First-principles data

compound  symmetry  system  method  remark  result  experimental value
D03 Cu3Sn  -  -  DFT-r2SCAN  -  interband part of Im ε(ω) at a photon energy of 0.5 eV 22; interband part of Im ε(ω) at a photon energy of 0.75 eV 4.6; interband part of Im ε(ω) at a photon energy of 1 eV 1.9; interband part of Im ε(ω) at a photon energy of 1.25 eV 1.1; interband part of Im ε(ω) at a photon energy of 1.5 eV 2.2; interband part of Im ε(ω) at a photon energy of 2 eV 27  -
TlPdH2F8  P-1  -  r2SCAN+rVV10  -  exfoliation energy normalised by in-plane area 20.5 meV Å⁻²; E_exfol/atom 64 meV atom⁻¹; ionisation energy of the monolayer 8.02 eV  -
rubidium iodate  No. 31  -  mBEEF  -  atomic volume 19.7 A^3/atom  RbIO3 (Pm-3m): volume 18.47 Å³/atom (diffraction)
Mn4GaAl5  C2/m  (100) surface, 17.7 Å film  DFT-HSE06  doubtful: it includes the strain energy of another functional's geometry  surface energy per unit area 1.40 J/m^2  -
PdSn2  No. 58  -  DFT-PBEsol  -  lowest ω_opt(Γ) (< 0 if imaginary) 42.00 cm-1  -
magnesium cobaltite  No. 91  -  Boltzmann equation in r2SCAN  without scattering by spins  ratio of largest to smallest principal lattice thermal conductivity at 300 K from the phonon Boltzmann equation at the r²SCAN level 1.05; lowest directional κ_L at 300 K (r2SCAN, phonon BTE) 30.35 W m⁻¹ K⁻¹; average lattice thermal conductivity at 300 K from the Boltzmann transport equation with r2SCAN 30.90 W m⁻¹ K⁻¹  -
C9H7NO4Zn  No. 15  chlorine-on-oxygen substitution, Wyckoff site 8f, x = 0.06, y = 0.1, z = 0.57  r2SCAN+rVV10 with HSE06 band edges  further charges may be stable  E(+1/0) - E_VBM 2.83 eV; E_CBM - E(+1/0) 1.86 eV  -
Ba2BiLi2Sb  No. 187  -  TASK  -  calculated energy gap 1.71 eV  -